Simulation summary

Compound, Space group, Case, Functional, Remark, Top optical phonon [cm-1], observed
GaP2O6F, C2/c, -, r²SCAN, has imaginary modes; without LO-TO splitting, 1370, -
SrGa2Br8, C2/m, -, r2SCAN+rVV10, has imaginary modes; without LO-TO splitting, 294, -
HfV2N2, Immm, -, GGA-PBEsol, without LO-TO splitting, 681, -
CoPt3O6, Cmmm, at 8 GPa, SevenNet-0 (machine-learned potential), not the ground state; without LO-TO splitting, 719, -
W2MoRu, Fm-3m, same cell size and shape as Nb2MoRu, vdW-DF-C09, without LO-TO splitting, 205, -
C10H12O14Y2, P-1, -, r2SCAN+rVV10, without LO-TO splitting, 3480, -
Al7PSb6, I-4m2, -, r²SCAN, without LO-TO splitting, 381, -
HfPt3, Pm-3m, same cell size and shape as VPt3, r²SCAN, without LO-TO splitting, 203, -
C8H8Br2CoN4, I4_122, -, r2SCAN+rVV10, without LO-TO splitting, 3220, -
SnHgZn3S3Te2, Cm, -, r²SCAN, without LO-TO splitting, 315, -
BaTb2O4, Pnma, -, r²SCAN, without LO-TO splitting, 576, -
Fe2Co, Cmmm, -, GGA-PBEsol, without LO-TO splitting, 320, -
antifluorite Li2S, Fm-3m, -, PET-OMAD-S (machine-learned potential), without LO-TO splitting, 379, "highest zone-centre phonon = 373 cm⁻¹ (powder, Raman spectroscopy)"
Li4NiN2, Immm, -, GGA-PBEsol, not the ground state; without LO-TO splitting, 771, -
PbZn3S2Te2, R3m, same cell size and shape as CdZn3S2Te2, GGA-PBEsol, without LO-TO splitting, 327, -
LiPbP3O9, P-1, -, r²SCAN, without LO-TO splitting, 1288, -
ordered Ba1.5Ca0.5TiO4, P-3m1, -, r²SCAN, has imaginary modes; without LO-TO splitting, 817, -
HfTiSe2Te2, P-3m1, -, r2SCAN+D3(BJ), without LO-TO splitting, 275, -
Xe, P63/mmc, at 3 GPa, LDA, without LO-TO splitting, 94, -
Ba2Br5, Ibam, (001)-plane biaxial strain: -2.25%, r²SCAN, without LO-TO splitting, 147, -
V2O5, P-1, "ε_[100] = -1%, uniaxial", rVV10, without LO-TO splitting, 969, unstrained V2O5 (Pmmn): highest zone-centre phonon = 992 cm⁻¹ (Raman spectroscopy)
ordered In0.8Al0.2N, R3m, -, r²SCAN, without LO-TO splitting, 761, -
La6MoSe12, R-3, -, PET-OMAD-S (machine-learned potential), without LO-TO splitting, 208, -
clinopyroxene CaMgGe2O6, -, -, r²SCAN, without LO-TO splitting, 867, -